DFT results

[r2SCAN] monoclinic Al2PbGeO6 (space group C2/c, No. 15): electron density of states mass = 3.3 m_e, effective density of conduction states at 300 K = 1.5e+20 per cm³, distance to the next conduction band = 0.24 eV, hole mass = 6.2 m_e, hole density of states mass = 12 m_e, effective density of valence states at 300 K = 9.8e+20 per cm³
[r2SCAN+rVV10] monoclinic La2AgRbBr8 (space group P2/m, No. 10): electron density of states mass = 13 m_e, effective density of conduction states at 300 K = 1.1e+21 per cm³, distance to the next conduction band = 0.08 eV, hole mass = 2.1 m_e, hole density of states mass = 5.1 m_e, effective density of valence states at 300 K = 2.9e+20 per cm³
[r2SCAN+rVV10] triclinic MnH3C7O3 (space group P-1, No. 2): electron density of states mass = 13 m_e, effective density of conduction states at 300 K = 1.1e+21 per cm³, distance to the next conduction band = 1.02 eV, hole mass = 35 m_e, hole density of states mass = 15 m_e, effective density of valence states at 300 K = 1.5e+21 per cm³
[r2SCAN] Li4GdTcO6 (space group C2): electron density of states mass = 14 m_e, effective density of conduction states at 300 K = 1.3e+21 per cm³, distance to the next conduction band of its spin = 0.75 eV, hole mass = 11 m_e, hole density of states mass = 16 m_e, effective density of valence states at 300 K = 1.6e+21 per cm³
[r2SCAN+rVV10] MgB3O3(OH)5·5H2O (space group P-1): electron density of states mass = 0.55 m_e, effective density of conduction states at 300 K = 1e+19 per cm³, distance to the next conduction band = 1.54 eV, hole mass = 13 m_e, hole density of states mass = 12 m_e, effective density of valence states at 300 K = 1e+21 per cm³
[r2SCAN+rVV10] monoclinic HoCa3Sb3 (space group Cc, No. 9): electron density of states mass = 3.3 m_e, effective density of conduction states at 300 K = 1.5e+20 per cm³, distance to the next conduction band = 0.00 eV, hole mass = 0.29 m_e, hole density of states mass = 0.40 m_e, effective density of valence states at 300 K = 6.4e+18 per cm³
[r2SCAN] β-AlBaF5: electron density of states mass = 0.54 m_e, effective density of conduction states at 300 K = 1e+19 per cm³, distance to the next conduction band = 0.15 eV, hole mass = 6.7 m_e, hole density of states mass = 11 m_e, effective density of valence states at 300 K = 8.7e+20 per cm³
[r2SCAN+rVV10] monoclinic Sr5As2P6 (space group C2/m, No. 12): electron density of states mass = 0.59 m_e, effective density of conduction states at 300 K = 1.1e+19 per cm³, distance to the next conduction band = 0.27 eV, hole mass = 0.78 m_e, hole density of states mass = 1.4 m_e, effective density of valence states at 300 K = 4.3e+19 per cm³
[r2SCAN] Ba2PdPuO6 (space group Fm-3m): electron density of states mass = 3.0 m_e, effective density of conduction states at 300 K = 1.3e+20 per cm³, distance to the next conduction band of its spin = 0.64 eV, hole mass = 0.66 m_e, hole density of states mass = 1.3 m_e, effective density of valence states at 300 K = 3.6e+19 per cm³
[r2SCAN+rVV10] monoclinic InNaRbBr3 (space group P21/m, No. 11): electron density of states mass = 1.3 m_e, effective density of conduction states at 300 K = 3.6e+19 per cm³, distance to the next conduction band = 0.22 eV, hole mass = 13 m_e, hole density of states mass = 11 m_e, effective density of valence states at 300 K = 9.4e+20 per cm³
[r2SCAN+rVV10] monoclinic SnAl4Se7 (space group Pc, No. 7): electron density of states mass = 1.5 m_e, effective density of conduction states at 300 K = 4.6e+19 per cm³, distance to the next conduction band = 0.13 eV, hole mass = 2.4 m_e, hole density of states mass = 4.8 m_e, effective density of valence states at 300 K = 2.6e+20 per cm³
[r2SCAN] monoclinic La2N2Te (space group C2/c, No. 15): electron density of states mass = 0.51 m_e, effective density of conduction states at 300 K = 9e+18 per cm³, distance to the next conduction band = 0.76 eV, hole mass = 0.74 m_e, hole density of states mass = 3.0 m_e, effective density of valence states at 300 K = 1.3e+20 per cm³
[r2SCAN] monoclinic RuYbCa2O6 (space group P21/c, No. 14): electron density of states mass = 15 m_e, effective density of conduction states at 300 K = 1.4e+21 per cm³, distance to the next conduction band of its spin = 0.28 eV, hole mass = 4.0 m_e, hole density of states mass = 3.9 m_e, effective density of valence states at 300 K = 1.9e+20 per cm³
[r2SCAN] triclinic Al2Fe3Si3 (space group P-1, No. 2): electron density of states mass = 5.7 m_e, effective density of conduction states at 300 K = 3.4e+20 per cm³, distance to the next conduction band = 0.06 eV, hole mass = 0.69 m_e, hole density of states mass = 1.3 m_e, effective density of valence states at 300 K = 3.6e+19 per cm³ [experiment: hole mass = 0.7 m_e (polycrystal, 300 K, density-of-states mass from Seebeck coefficient and Hall density)]
[r2SCAN] rhombohedral RuAlBa2O6 (space group R-3m, No. 166): electron density of states mass = 7.7 m_e, effective density of conduction states at 300 K = 5.4e+20 per cm³, distance to the next conduction band of its spin = 0.08 eV, hole mass = 5.5 m_e, hole density of states mass = 8.4 m_e, effective density of valence states at 300 K = 6.1e+20 per cm³
[r2SCAN] cubic IrBiS (space group P213, No. 198): electron density of states mass = 1.8 m_e, effective density of conduction states at 300 K = 6e+19 per cm³, distance to the next conduction band = 0.00 eV, hole mass = 0.48 m_e, hole density of states mass = 2.5 m_e, effective density of valence states at 300 K = 9.8e+19 per cm³
[r2SCAN+rVV10] cubic Sn2K2S3 (space group I213, No. 199): electron density of states mass = 2.0 m_e, effective density of conduction states at 300 K = 7.3e+19 per cm³, distance to the next conduction band = 0.00 eV, hole mass = 0.47 m_e, hole density of states mass = 0.42 m_e, effective density of valence states at 300 K = 6.9e+18 per cm³
[r2SCAN+U] triclinic FeTe6O13 (space group P-1, No. 2): electron density of states mass = 8.4 m_e, effective density of conduction states at 300 K = 6.1e+20 per cm³, distance to the next conduction band of its spin = 0.01 eV, hole density of states mass = 21 m_e, effective density of valence states at 300 K = 2.4e+21 per cm³, distance to the next valence band of its spin = 1.22 eV
[r2SCAN+rVV10] tetragonal SnMgCu2Te4 (space group I-42m, No. 121): electron density of states mass = 0.42 m_e, effective density of conduction states at 300 K = 6.8e+18 per cm³, distance to the next conduction band = 1.20 eV, hole mass = 0.56 m_e, hole density of states mass = 1.4 m_e, effective density of valence states at 300 K = 4e+19 per cm³
[r2SCAN+rVV10] orthorhombic Ba5SiSb2 (space group Pnma, No. 62): electron density of states mass = 1.0 m_e, effective density of conduction states at 300 K = 2.5e+19 per cm³, distance to the next conduction band = 0.01 eV, hole mass = 1.2 m_e, hole density of states mass = 1.9 m_e, effective density of valence states at 300 K = 6.4e+19 per cm³
[r2SCAN+rVV10] monoclinic C12H16N2 (space group P21/c, No. 14): electron density of states mass = 12 m_e, effective density of conduction states at 300 K = 1.1e+21 per cm³, distance to the next conduction band = 0.00 eV, hole mass = 3.5 m_e, hole density of states mass = 4.5 m_e, effective density of valence states at 300 K = 2.4e+20 per cm³
[r2SCAN+rVV10] triclinic Cu3O2Cl2 (space group P-1, No. 2): electron density of states mass = 3.1 m_e, effective density of conduction states at 300 K = 1.4e+20 per cm³, distance to the next conduction band of its spin = 0.44 eV, hole mass = 3.1 m_e, hole density of states mass = 8.7 m_e, effective density of valence states at 300 K = 6.5e+20 per cm³
[r2SCAN+rVV10] trigonal Bi4GeS7 (space group P-3m1, No. 164): electron density of states mass = 0.45 m_e, effective density of conduction states at 300 K = 7.7e+18 per cm³, distance to the next conduction band = 0.06 eV, hole mass = 0.98 m_e, hole density of states mass = 2.9 m_e, effective density of valence states at 300 K = 1.2e+20 per cm³
[r2SCAN+U+rVV10] tetragonal MnFr2Cl5 (space group I4mm, No. 107): electron density of states mass = 4.2 m_e, effective density of conduction states at 300 K = 2.1e+20 per cm³, distance to the next conduction band of its spin = 4.08 eV, distance to the conduction bottom of the other spin = 2.45 eV, hole mass = 2.1 m_e, hole density of states mass = 1.3 m_e
[r2SCAN] tetragonal Ti2Ac2O5S2 (space group I4/mmm, No. 139): electron density of states mass = 2.1 m_e, effective density of conduction states at 300 K = 7.5e+19 per cm³, distance to the next conduction band = 0.03 eV, hole mass = 0.73 m_e, hole density of states mass = 2.9 m_e, effective density of valence states at 300 K = 1.2e+20 per cm³
[r2SCAN+rVV10] Na3Y3NpSe8 (space group R-3m): electron density of states mass = 7.1 m_e, effective density of conduction states at 300 K = 4.8e+20 per cm³, distance to the next conduction band of its spin = 0.02 eV, hole mass = 7.4 m_e, hole density of states mass = 5.9 m_e, effective density of valence states at 300 K = 3.6e+20 per cm³
[r2SCAN] monoclinic TaAlEuO5 (space group C2/c, No. 15): electron density of states mass = 1.0 m_e, effective density of conduction states at 300 K = 2.6e+19 per cm³, distance to the next conduction band of its spin = 0.13 eV, distance to the conduction bottom of the other spin = 0.11 eV, hole density of states mass = 47 m_e, effective density of valence states at 300 K = 8.2e+21 per cm³
[r2SCAN] alpha-Mo3Gd2O12: electron density of states mass = 2.5 m_e, effective density of conduction states at 300 K = 9.9e+19 per cm³, distance to the next conduction band of its spin = 0.00 eV, distance to the conduction bottom of the other spin = 0.05 eV, hole mass = 9.8 m_e, hole density of states mass = 13 m_e
[r2SCAN+rVV10] orthorhombic Ag5LaTe4 (space group Immm, No. 71): electron density of states mass = 0.056 m_e, effective density of conduction states at 300 K = 3.3e+17 per cm³, distance to the next conduction band = 0.85 eV, hole mass = 0.21 m_e, hole density of states mass = 0.50 m_e, effective density of valence states at 300 K = 9e+18 per cm³
[r2SCAN] LaMoB4 (space group Pbam): electron density of states mass = 1.6 m_e, effective density of conduction states at 300 K = 5.1e+19 per cm³, distance to the next conduction band = 0.00 eV, hole mass = 0.63 m_e, hole density of states mass = 1.4 m_e, effective density of valence states at 300 K = 4.2e+19 per cm³
[r2SCAN] monoclinic V2CdO6 (space group C2/m, No. 12): electron density of states mass = 8.1 m_e, effective density of conduction states at 300 K = 5.8e+20 per cm³, distance to the next conduction band = 0.08 eV, hole mass = 4.3 m_e, hole density of states mass = 12 m_e, effective density of valence states at 300 K = 1.1e+21 per cm³
[r2SCAN] rhombohedral RuLi4H6 (space group R-3c, No. 167): electron density of states mass = 1.7 m_e, effective density of conduction states at 300 K = 5.6e+19 per cm³, distance to the next conduction band = 0.00 eV, hole mass = 9.1 m_e, hole density of states mass = 15 m_e, effective density of valence states at 300 K = 1.4e+21 per cm³